Computed values

| formula | symmetry | system | theory | remark | result | measured |
|---|---|---|---|---|---|---|
| rhombohedral LAO | - | F–N defect pair (F_O–N_O) | HSE06 hybrid DFT | the host may rearrange around F_O–N_O(+3) | spin magnetic moment in the +3 charge state 1 μ_B | - |
| Li3PbBi3ZnCl16 | P2 | - | r²SCAN+rVV10 | - | mean atomic volume 25 Å3/atom | - |
| Ra2PuO2(PO4)2 | C2/m | - | r2SCAN meta-GGA | - | distance between the nearest phosphorus and oxygen atoms 1.52 angstrom; distance between the nearest plutonium and oxygen atoms 1.75 angstrom; distance between the nearest radium and oxygen atoms 2.73 angstrom | - |
| SrTi3(BO3)4 | C2 | - | HSE06 hybrid DFT | - | theoretical minimum direct band gap 1.58 eV | - |
| LaAlGe (lanthanum aluminum germanide) | I41md | - | r2SCAN meta-GGA | - | average vibrational frequency of the lanthanum atoms 111 cm^-1; average vibrational frequency of the aluminum atoms 255 cm^-1; average vibrational frequency of the germanium atoms 151 cm^-1 | - |
| CdIn4P4Se | R3m | - | r²SCAN and r²SCAN+rVV10 | - | optical dielectric constant 9.11; ε_ion 3.04; refraction index 3.02; linear birefringence 0.001; sub-bandgap reflectance 0.252; electronic part of the polarisability (αel) 45.3 Å³ per formula unit | - |
| wurtzite BeSe | P63mc | F on Se's site | r²SCAN with HSE06 band edges | - | (+/0) donor level above the valence band 2.74 eV; (+/0) donor level below the conduction band 1.38 eV; (0/−) acceptor level above the valence band 2.82 eV; (0/−) acceptor level below the conduction band 1.30 eV | - |
| CH8N3O4PS | C2/c | - | r²SCAN+rVV10 | - | mean atomic volume 9 Å3/atom | volume 9.82 Å³/atom (293 K, diffraction) |
| Cs2SeCl6 (cesium hexachloroselenate) | Fm-3m | - | r²SCAN+rVV10 | - | specific heat capacity at constant volume cV (T = 298 K) 0.385 J/g·K | - |
| Hg2GeS4 | I-42m | - | evGW0@r²SCAN | - | theoretical bandgap energy 2.3 eV | - |
| Sr3ScZr2As6 | C2/m | - | r²SCAN+rVV10 | - | imaginary part of the interband dielectric function at 3 eV 6.0; imaginary part of the interband dielectric function at 5 eV 10 | - |
| Ca3Zn | Pm-3m | - | r2SCAN meta-GGA | - | near-Fermi-level density of states (DOS, window half-width ≈ 0.2 eV) 1.107 states/eV per atom | - |